Within PBEsol, hexagonal La2O2S in P-3m1 (+1.2% biaxial strain in the (11-20) plane) is found to have a lowest optical phonon frequency at Γ (imaginary shown as negative) of 101.9 cm^-1, a mean clamped-ion dielectric constant of 5.365 and a directionally averaged long-wavelength refractive index of 2.316. In experiments on unstrained La2O2S (P-3m1), the electronic permittivity is 4.67. In experiments on unstrained La2O2S (hexagonal, P-3m1), the refractive index is 2.2 (single crystal).

cubic LiNiCuSi in F-43m, cubic was studied in phonons alone in r2SCAN, at 300 K, where its r2SCAN electron mean free path at 300 K equals 13.0 nm.

Within vdW-DF-cx, trigonal Si2O3ClF in P3, trigonal is found to have a density ρ of 1.87 g cm⁻³ and a ΔE vs. competing phases of 25 meV atom⁻¹.

Within r2SCAN, orthorhombic ZnSiN2 in Pna21 is found to have a density ρ of 4.91 g cm⁻³, a ΔE vs. competing phases of -206 meV atom⁻¹ and a cohesive energy of the solid of 4.90 eV/atom.

Within PBE, tetragonal NbNi4 in I4/m, tetragonal is found to have a density ρ of 8.97 g cm⁻³, a ΔE vs. competing phases of 36 meV atom⁻¹, a cohesive energy of the solid of 5.42 eV/atom and a N(E_F) of 1.24 per eV per atom.

Within r2SCAN, LaMoRu4Ge3 in I4mm is found to have a modulus of rigidity of 80.2 GPa and a Young's modulus of 208 GPa.

Within r2SCAN, tetragonal GdCuOSe in P4/nmm, tetragonal is found to have a degree of elongation of the equilibrium particle shape of 1, a particle flatness (Wulff model) of 1.34, a weighted surface energy of the Wulff shape of 0.67 J/m^2, a nanoparticle formation energy (size 5 nm) of -2.048 eV/atom and a Wadell sphericity of the Wulff polyhedron of 0.84.

monoclinic Cs3ScBr6 in P21/c, monoclinic was studied in r2SCAN+rVV10, where its density ρ equals 3.81 g cm⁻³, its ΔE vs. competing phases equals 40 meV atom⁻¹ and its cohesive energy of the solid equals 3.58 eV/atom.

SrPdO3 in Pm-3m was studied in r2SCAN, where its density ρ equals 6.43 g cm⁻³, its cohesive energy of the solid equals 4.35 eV/atom and its N(E_F) equals 0.88 per eV per atom.

monoclinic Ba2SrSi3O9 in C2/c, monoclinic was studied in r2SCAN, where its calculated direct band gap equals 5.31 eV.

Within HSE06, Li2GeTeO6 in R3 is found to have an atomic volume of 10.5 Å³/atom.

rhombohedral Li3MoCl6 in R3m, rhombohedral was studied in r2SCAN+D4, where its atomic volume equals 19.9 Å³/atom.

cubic perovskite AgNiF3 was studied in r2SCAN+U, where its density ρ equals 6.03 g cm⁻³ and its ΔE vs. competing phases equals 20 meV atom⁻¹.

K2Cd(SeO3)2 in R-3m was studied in r2SCAN, where its calculated Kane energy at the minimum direct band gap equals 0.40 eV.

Ge(TeO3)2 in P-3 was studied in PBE, where its magnetic moment equals 0.00 μ_B/atom.

tetragonal K2CoPdF6 in P4/mmm, tetragonal was studied in r2SCAN+U, where its magnetic moment equals 0.00 μ_B/atom.